Calculated properties

Crystal, Symmetry, Case, Method, Result, observed
Mn2N, P63/mmc, "+3.6% biaxial strain in the (0001) plane, other dimensions held", PBEsol+DMFT, electronic specific-heat coefficient γ 11.400 mJ/(mol K²), -
Nb2 Ru3 Sn2, R3m, -, r²SCAN, S_vib at 50 K 14.0 J/(mol K); S_vib at 100 K 63.0 J/(mol K); S_vib at 200 K 154.7 J/(mol K); S_vib at 298 K 217.7 J/(mol K); S_vib at 600 K 335.3 J/(mol K); S_vib at 1000 K 424.2 J/(mol K), -
Ca4 Ga1 Zn3, R-3m, -, r²SCAN, hull distance 39 meV per atom; E_coh per atom 2.25 eV/atom; D(EF) 0.65 per eV per atom; unenhanced Sommerfeld coefficient γ 12.24 mJ/(mol K²); crystal density 3.63 g/cm3, -
Cs3CuCd2Cl9, P-3m1, -, r²SCAN+rVV10, hull distance 25 meV per atom; E_coh per atom 3.11 eV/atom; D(EF) 0.16 per eV per atom; unenhanced Sommerfeld coefficient γ 5.5 mJ/(mol K²); crystal density 4.18 g/cm3, -
Ba1 Co5 Mg1 P2, P4/mmm, -, PBEsol+DMFT, electronic specific-heat coefficient γ 138.24 mJ/(mol K²), -
Ruddlesden-Popper Sr2MoO4, -, "j: 0.2, double counting: following, kelvin: 600", "r²SCAN+DMFT at 600 K with J = 0.2 eV, paramagnetic", "band gap of the paramagnetic state from DMFT 0.0 eV; DFT+DMFT mass enhancement factor 1.46; electronic specific heat coefficient γ per formula unit from dynamical mean-field theory 9.4 mJ/(mol K²); max. long-lived local moment mz (DMFT, PM phase) 0.44 Bohr magnetons; largest unscreened (instantaneous) local moment along one axis within DMFT 1.63 Bohr magnetons", "Sr2MoO4 (I4/mmm): band gap = 0 eV (a metal, no gap), Sommerfeld coefficient = 11.97 mJ/(mol K²) (below 10 K, by heat-pulse calorimetry, on a polycrystal)"
Ca1 La5 Te8, I-4, -, r²SCAN+rVV10, hull distance 11 meV per atom; E_coh per atom 4.97 eV/atom; D(EF) 0.57 per eV per atom; unenhanced Sommerfeld coefficient γ 18.8 mJ/(mol K²); crystal density 6.49 g/cm3; heat of formation with spin-orbit effects included -1.867 eV/atom, -
NiAs-type CoS, -, "(10-10) slab, 11.4 Å film", PBEsol+DMFT, electronic specific-heat coefficient γ 5.146 mJ/(mol K²), -
AgZn in which gold replaces 2 of 10 silver atoms, -, -, r²SCAN, volume change on formation from the elements -2.31 %; formation enthalpy -0.0807 eV/atom; energy relative to the lowest-energy decomposition products 0.0035 eV/atom, -
MgAg4Al, Amm2, -, r²SCAN, hull distance 23 meV per atom; E_coh per atom 2.89 eV/atom; D(EF) 0.28 per eV per atom; unenhanced Sommerfeld coefficient γ 3.96 mJ/(mol K²); crystal density 7.85 g/cm3, -
Au8 Sb1 Zn2, C2/m, -, r²SCAN, hull distance 53 meV per atom; E_coh per atom 3.05 eV/atom; D(EF) 0.27 per eV per atom; unenhanced Sommerfeld coefficient γ 7.0 mJ/(mol K²); crystal density 15.41 g/cm3; heat of formation with spin-orbit effects included -0.061 eV/atom, -
Ni1 Ru1 Sc2, P4/mmm, -, PET-OMAD-S (machine-learned potential), S(298.15 K) 123.36 J/(mol K), -